Computed values

formula & symmetry & case & functional & remark & result & measured \\
\hline
Sc2InN3 & #47 & neutral V_{N} (site 4 of 4), 48 atoms/cell & mBEEF & doubtful & calculated widest gap near the Fermi level 0.549 eV & - \\
CsNaPb2Br6 & R3 & - & DFT-r2SCAN & - & calculated widest gap near the Fermi level 2.910 eV; calculated gap between filled and empty levels 2.910 eV & - \\
monoclinic InVO4 & #12 & - & DFT-HSE06 & - & calculated widest gap near the Fermi level 4.676 eV; calculated gap between filled and empty levels 4.676 eV & - \\
Cs2SrMgBi2 & P-4m2 & - & HISS & - & calculated widest gap near the Fermi level 1.248 eV; calculated gap between filled and empty levels 1.248 eV & - \\
RaMoF6 & #166 & O_{F}, 1 out of 18 & r²SCAN0 & doubtful: the cells may differ in a second way, such as a distortion that only some of them made, so their differences needn't come from the stated change & calculated widest gap near the Fermi level 3.452 eV; calculated gap between filled and empty levels 3.452 eV & - \\
GaAl2N3 & #119 & neutral Ga_{N} (next to 2 Al and 2 Ga), 54 atoms/cell & HISS & - & calculated widest gap near the Fermi level 1.829 eV; calculated gap between filled and empty levels 0.000 eV; net spin moment of the cell 2 μB; largest spin moment on one atom 0.361 μB & GaAl2N3 (alloy, P63mc): band gap = 4.87 eV (film, optical transmittance and reflectance) \\
TeO3 & R-3c & Y substituting for Te, 1 in 8 & DFT-HSE06 & - & calculated widest gap near the Fermi level 1.709 eV; calculated gap between filled and empty levels 0.128 eV; net spin moment of the cell 3 μB; largest spin moment on one atom 0.353 μB & undoped TeO3 (VF3-type rhombohedral (phase I, beta-TeO3), R-3c): band gap = 3.25 eV (powder) \\
SrRh2P2 & #154 & - & DFT-HSE06 & - & calculated widest gap near the Fermi level 0.444 eV; calculated gap between filled and empty levels 0.444 eV & - \\
SrAl2S4 & #66 & Ge_{Al}, 1 out of 12 & DFT-HSE06 & - & calculated widest gap near the Fermi level 2.158 eV; calculated gap between filled and empty levels 0.873 eV; net spin moment of the cell 1 μB; largest spin moment on one atom 0.193 μB & - \\
SrPbTeO6 & #149 & neutral Te_{i}, 27 atoms/cell & DFT (LDA) & - & calculated widest gap near the Fermi level 1.285 eV; calculated gap between filled and empty levels 1.285 eV & - \\
GaAl3P3As & #8 & - & DD-RSH-CAM & - & calculated widest gap near the Fermi level 2.291 eV; calculated gap between filled and empty levels 2.291 eV & - \\
ZrICl & #12 & Br_{Cl}, 12.5% Br substitution & HSE06+D3(BJ) & - & calculated widest gap near the Fermi level 1.080 eV; calculated gap between filled and empty levels 1.080 eV & - \\
BaCu2O2 & #141 & Hf_{Cu}, 1 out of 12 & DFT-HSE06 & doubtful & calculated widest gap near the Fermi level 1.137 eV; net spin moment of the cell 0.000 μB; largest spin moment on one atom 0.065 μB & - \\
Ca2AgO6At & #146 & neutral At_{Ag}, 40 atoms/cell & DFT-HSE06 & - & calculated widest gap near the Fermi level 0.745 eV; calculated gap between filled and empty levels 0.000 eV & - \\
KCrC4H4O10 & #12 & neutral Cr_{i}, 40 atoms/cell & DFT-HSE06 & - & calculated widest gap near the Fermi level 2.045 eV; calculated gap between filled and empty levels 2.045 eV; net spin moment of the cell 8 μB; largest spin moment on one atom 3.526 μB & - \\
SrCuAs & I41md & neutral Cu-on-As antisite, 54-atom cell & DFT-HSE06 & doubtful & calculated widest gap near the Fermi level 0.214 eV & - \\
SrRhO6I & #149 & neutral F_{i}, 27 atoms/cell & DFT-HSE06 & - & calculated widest gap near the Fermi level 2.098 eV; calculated gap between filled and empty levels 0.674 eV; net spin moment of the cell 1 μB; largest spin moment on one atom 0.294 μB & - \\
MgCdIn4O8 & #12 & neutral V_{O} (next to 1 Cd, 2 In and 1 Mg), 28 atoms/cell & DFT-r2SCAN & - & calculated widest gap near the Fermi level 0.801 eV; calculated gap between filled and empty levels 0.801 eV & - \\
Mo2S3Se & R3m & - & HSE12s & - & calculated widest gap near the Fermi level 0.490 eV; calculated gap between filled and empty levels 0.490 eV & Mo2S3Se (alloy, P63/mmc): optical gap = 1.79 eV (1 layer, photoluminescence) \\
RhClI2 & - & Se_{I} in a sheet, 1 out of 16 & DFT-r2SCAN & - & calculated widest gap near the Fermi level 0.841 eV; calculated gap between filled and empty levels 0.841 eV & - \\
Al3PO7 & #160 & neutral H_{i}, 33 atoms/cell & DFT-PBEsol & - & calculated widest gap near the Fermi level 5.068 eV; calculated gap between filled and empty levels 0.000 eV & - \\
hexagonal La2O3 & P-3m1 & - & DFT-HSE06 & - & calculated widest gap near the Fermi level 5.288 eV; calculated gap between filled and empty levels 5.288 eV & band gap = 6.0 eV (approximate) \\
Y2In3Al3N8 & #81 & - & BLYP & - & calculated widest gap near the Fermi level 1.280 eV; calculated gap between filled and empty levels 1.280 eV & - \\
Mn2SCl2 & #12 & - & DD-r²SCANH & - & calculated widest gap near the Fermi level 4.278 eV; calculated gap between filled and empty levels 4.278 eV; largest spin moment on one atom 4.553 μB & - \\
NaVO2F2 & #4 & - & DFT-r2SCAN & - & calculated widest gap near the Fermi level 2.622 eV; calculated gap between filled and empty levels 2.622 eV & - \\
MgCd2Zn4S7 & Cm & neutral S vacancy (site 6 of 7), 28-atom cell & WC & - & calculated widest gap near the Fermi level 1.705 eV; calculated gap between filled and empty levels 1.705 eV & - \\
Rb2Ag2ZrSe2Te2 & #5 & - & DFT-HSE06 & - & calculated widest gap near the Fermi level 2.439 eV; calculated gap between filled and empty levels 2.439 eV & - \\
Cd3SSe2 & P3m1 & neutral Se vacancy (site 3 of 4), 36-atom cell & DFT-PBEsol & - & calculated widest gap near the Fermi level 0.856 eV; calculated gap between filled and empty levels 0.856 eV & - \\
Ga7P2As5 & #119 & neutral V_{P}, 28 atoms/cell & DFT-HSE06 & - & calculated widest gap near the Fermi level 0.325 eV; calculated gap between filled and empty levels 0.000 eV & - \\
Ba2Zr3O8 & #12 & Ta_{Zr} (site 1 of 2), 1 out of 6 & SOGGA11 & - & calculated widest gap near the Fermi level 3.958 eV; calculated gap between filled and empty levels 0.000 eV & - \\
Fr2AgGaF6 & #225 & neutral V_{F}, 30 atoms/cell & DFT-HSE06 & - & calculated widest gap near the Fermi level 3.363 eV; calculated gap between filled and empty levels 0.000 eV & - \\
AgC2N2H4S & #2 & - & HISS & - & calculated widest gap near the Fermi level 4.880 eV; calculated gap between filled and empty levels 4.880 eV & - \\